Computed values

Ge4Te3Se (P63mc) / Boltzmann equation in r2SCAN+rVV10 / fractional contribution of intermode tunnelling to κph at T = 300 K from the phonon Boltzmann equation in r2SCAN: 8.68 % / ratio of maximum to minimum directional lattice thermal conductivity at 300 K from the Boltzmann transport equation with the r2SCAN functional: 5.64 / 300 K lattice thermal conductivity (LTC) in the lowest-κ direction from r2SCAN Boltzmann transport calculations: 0.82 W m-1 K-1 / average phonon broadening relative to mode frequency at 300 K from the BTE with the r2SCAN functional: 1.53 % / mean κ_lat at T = 300 K obtained by solving the phonon Boltzmann equation with r2SCAN force constants: 3.35 W m-1 K-1
Sn5W8O22 (P63/m) / Boltzmann equation in r2SCAN / fractional contribution of intermode tunnelling to κph at T = 300 K from the phonon Boltzmann equation in r2SCAN: 8.91 % / average phonon broadening relative to mode frequency at 300 K from the BTE with the r2SCAN functional: 1.65 %
Zn2SiS4 (I-42m) / Boltzmann equation in r2SCAN / fractional contribution of intermode tunnelling to κph at T = 300 K from the phonon Boltzmann equation in r2SCAN: 0.74 % / ratio of maximum to minimum directional lattice thermal conductivity at 300 K from the Boltzmann transport equation with the r2SCAN functional: 1.39 / 300 K lattice thermal conductivity (LTC) in the lowest-κ direction from r2SCAN Boltzmann transport calculations: 11.76 W m-1 K-1 / average phonon broadening relative to mode frequency at 300 K from the BTE with the r2SCAN functional: 1.56 % / r²SCAN-calculated mean κph at 300 K: 13.3 W m-1 K-1
RuGa2 (Fddd) / Boltzmann equation in r2SCAN+rVV10 / fractional contribution of intermode tunnelling to κph at T = 300 K from the phonon Boltzmann equation in r2SCAN: 3.12 % / ratio of maximum to minimum directional lattice thermal conductivity at 300 K from the Boltzmann transport equation with the r2SCAN functional: 1.68 / 300 K lattice thermal conductivity (LTC) in the lowest-κ direction from r2SCAN Boltzmann transport calculations: 6.74 W m-1 K-1 / average phonon broadening relative to mode frequency at 300 K from the BTE with the r2SCAN functional: 1.03 % / mean κ_lat at T = 300 K obtained by solving the phonon Boltzmann equation with r2SCAN force constants: 8.36 W m-1 K-1 [measured: thermal conductivity 7 W/(m K) (polycrystal, 95% dense, 295 K, laser flash)]
Gd3YO6 (R-3) / Boltzmann equation in r2SCAN / fractional contribution of intermode tunnelling to κph at T = 300 K from the phonon Boltzmann equation in r2SCAN: 4.00 % / mean relative phonon linewidth at 300 K (r2SCAN): 1.7 %
HgIn2S4 (mercury indium sulfide) (Fd-3m) / Boltzmann equation in r2SCAN / fractional contribution of intermode tunnelling to κph at T = 300 K from the phonon Boltzmann equation in r2SCAN: 17.00 % / ratio of maximum to minimum directional lattice thermal conductivity at 300 K from the Boltzmann transport equation with the r2SCAN functional: 1.00 / 300 K lattice thermal conductivity (LTC) in the lowest-κ direction from r2SCAN Boltzmann transport calculations: 1.63 W m-1 K-1 / average phonon broadening relative to mode frequency at 300 K from the BTE with the r2SCAN functional: 3.90 % / mean κ_lat at T = 300 K obtained by solving the phonon Boltzmann equation with r2SCAN force constants: 1.63 W m-1 K-1 / r²SCAN κl,avg at T = 300 K and grain size d = 20 nm: 1.02 W m-1 K-1
BiScO3 (bismuth scandate) (R3c) / Boltzmann equation in r2SCAN / fractional contribution of intermode tunnelling to κph at T = 300 K from the phonon Boltzmann equation in r2SCAN: 14.92 % / ratio of maximum to minimum directional lattice thermal conductivity at 300 K from the Boltzmann transport equation with the r2SCAN functional: 1.07 / r2SCAN phonon thermal conductivity κph in the direction of poorest heat conduction at 300 K: 3.30 W m-1 K-1 / average phonon broadening relative to mode frequency at 300 K from the BTE with the r2SCAN functional: 4.48 % / mean κ_lat at T = 300 K obtained by solving the phonon Boltzmann equation with r2SCAN force constants: 3.36 W m-1 K-1
Mg3ZnTe4 (P-43m) / Boltzmann equation in r2SCAN / fractional contribution of intermode tunnelling to κph at T = 300 K from the phonon Boltzmann equation in r2SCAN: 0.98 % / ratio of maximum to minimum directional lattice thermal conductivity at 300 K from the Boltzmann transport equation with the r2SCAN functional: 1.00 / 300 K lattice thermal conductivity (LTC) in the lowest-κ direction from r2SCAN Boltzmann transport calculations: 11.65 W m-1 K-1 / average phonon broadening relative to mode frequency at 300 K from the BTE with the r2SCAN functional: 0.92 % / r²SCAN-calculated mean κph at 300 K: 11.6 W m-1 K-1
BeCl2 (beryllium chloride) (I41/acd) / Boltzmann equation in r2SCAN+rVV10 / fractional contribution of intermode tunnelling to κph at T = 300 K from the phonon Boltzmann equation in r2SCAN: 16.00 % / κL,max/κL,min (r2SCAN+vdW, 300 K): 1.3 / 300 K lattice thermal conductivity (LTC) in the lowest-κ direction from r2SCAN Boltzmann transport calculations: 1.41 W m-1 K-1 / mean fractional phonon linewidth ⟨Γ/ω⟩ at T = 300 K from vdW-corrected r²SCAN: 1.3 % / mean κ_lat at T = 300 K obtained by solving the phonon Boltzmann equation with r2SCAN force constants: 1.55 W m-1 K-1
half-Heusler TiPdSn (F-43m) / Boltzmann equation in r2SCAN / fractional contribution of intermode tunnelling to κph at T = 300 K from the phonon Boltzmann equation in r2SCAN: 0.49 % / ratio of maximum to minimum directional lattice thermal conductivity at 300 K from the Boltzmann transport equation with the r2SCAN functional: 1.00 / 300 K lattice thermal conductivity (LTC) in the lowest-κ direction from r2SCAN Boltzmann transport calculations: 14.55 W m-1 K-1 / average phonon broadening relative to mode frequency at 300 K from the BTE with the r2SCAN functional: 0.57 % / r²SCAN-calculated mean κph at 300 K: 14.55 W m-1 K-1